Computed values

Formula & Space group & Case & Method & Remark & Result & experiment \\
\hline
CaSc2Ni9 & R-3m & - & r2SCAN & - & shear elastic modulus 67.1 GPa; E 175 GPa; Poisson's ratio 0.31; theoretical density 6.86 g/cc; bulk modulus of elasticity 151 GPa; universal anisotropy index A^U 0.31 & - \\
Ti$_{2}$GeO$_{2}$ & P6$_{3}$/mmc & - & r2SCAN & - & maximum local moment m$_{max}$ 0.47 μ_B; saturation magnetization 0.00 T; spin polarization ratio at the Fermi energy (absolute value) 0.00 %; magnetic energy difference ΔE = E$_{other}$ − E$_{FM}$ (lowest-energy other order) -28 meV per magnetic atom & - \\
B2 cobalt aluminide & - & - & HSE06 & - & theoretical VBM–CBM gap 0.00 eV & band gap 0 eV (metallic, no gap) \\
In$_{2}$SnS$_{4}$ & Pnma & - & r²SCAN shifted to the HSE06 gap & - & theoretical E$_{onset}$ − E$_{g}$ 0.64 eV; photon energy at which the direct absorption coefficient reaches 10 μm⁻¹ 2.31 eV; direct absorption coefficient at 589 nm 2.2 per μm; maximum theoretical PV efficiency for a 0.5-micrometer-thick absorber (direct absorption only) 17.4 % & - \\
CdZnSi$_{2}$As$_{4}$ & I$\bar{4}$ & - & r2SCAN & signs depend on the cell's orientation & lattice contribution to the linear electro-optic coefficient r$_{63}$ 0.30 pm/V; lattice contribution to the linear electro-optic coefficient r$_{41}$ 0.46 pm/V; lattice contribution to the linear electro-optic coefficient r$_{51}$ 0.02 pm/V; lattice contribution to the linear electro-optic coefficient r$_{13}$ 0.01 pm/V & - \\
ScZnIn$_{2}$ & P4/mmm & - & r2SCAN & - & ρ$_{0λ}$ within the basal plane 15.53 10⁻¹⁶ Ω m²; ρλ along the c-axis 14.87 10⁻¹⁶ Ω m² & - \\
sodalite-type Mg$_{4}$P$_{6}$N$_{12}$S & - & - & r2SCAN & - & average volume per atom 12.4 Å3/atom & volume 12.37 Å³/atom (diffraction) \\
krieselite (Al$_{2}$GeO$_{4}$F$_{2}$) & - & $\mathrm{Vac_{F}}$ & r²SCAN with HSE06 band edges & further charges may be stable & zero-phonon energy for hole capture at a centre of charge 0 5.39 eV; d$_{FC}$ (hole capture, initial charge state 0) 2.00 eV; avg. phonon energy (h⁺ capture at q = 0) 62 meV; lower-bound estimate of the Huang–Rhys parameter S for hole trapping in charge state 0 32.5; classical energy barrier for hole capture by multiphonon emission at charge 0 1.43 eV; emission peak energy for radiative hole capture in charge state 0 3.39 eV & - \\
BaSrMgTeO$_{6}$ & F$\bar{4}$3m & - & a hybrid's calculation of manganese's light (HSE06 ΔSCF on r²SCAN+U's structure, scaled to measurement) & - & photon energy of Mn(II) emission 2.154 eV & - \\
Cu$_{2}$MgO$_{4}$ & I4$_{1}$/amd & - & r2SCAN & - & electron effective mass m* 1.50 m_0 & - \\
CsHgBSe$_{3}$ & Cmcm & - & HSEsol, of the electrons alone, at long wavelengths & - & birefringence 0.636; RI 2.038 & - \\
C$_{20}$H$_{17}$F$_{5}$N$_{2}$O$_{2}$ & P1 & - & r²SCAN+rVV10 & - & nearest-neighbour C–H distance 1.08 angstrom; nearest-neighbour C–N distance 1.27 angstrom; nearest-neighbour C–F distance 1.33 angstrom; nearest-neighbour C–O distance 1.34 angstrom; shortest C–C distance 1.38 angstrom & - \\
3R-zirconium dichloride & R3m & - & r²SCAN+rVV10 & - & upper limit of the phonon spectrum 357 cm⁻¹; maximum longitudinal phonon frequency at the Gamma point 351 cm⁻¹; mean vibrational frequency 217 cm⁻¹; T$_{D}$ derived from the average phonon frequency 417 K; width of the widest forbidden frequency range between phonon bands 16 cm⁻¹; zero-point vibrational energy (ZPVE) 40.4 meV per atom & - \\
KLiCu$_{2}$Se$_{2}$ & P$\bar{3}$m1 & - & r2SCAN & - & n(K 3p) per atom summed over filled states 6.0; band center ε_3p − E$_{VBM}$ of occupied K states -14.94 eV; n(Cu 3d) per atom summed over filled states 9.8; band center ε_3d − E$_{VBM}$ of occupied Cu states -2.46 eV; n(Se 4p) per atom summed over filled states 5.1; band center ε_4p − E$_{VBM}$ of occupied Se states -3.83 eV & - \\
La$_{3}$NdHf$_{4}$O$_{14}$ & R$\bar{3}$m & $\mathrm{Nb_{Hf}}$ & the study of a defect in HSE06 (with r²SCAN's lattice and size correction) & 4f levels left out & HSE06 acceptor ionisation energy of the defect, measured from the top of the valence band 4.85 eV; deepest defect level from the nearest band edge (HSE06) 1.82 eV; impurity donor depth below the bottom of the conduction band with the HSE06 hybrid functional 1.82 eV & - \\
CdZn$_{3}$Te$_{4}$ & R3m & +3% uniaxial strain along [11-20] & r2SCAN & without LO-TO splitting & highest-frequency Γ mode without LO–TO splitting 191 cm⁻¹ & - \\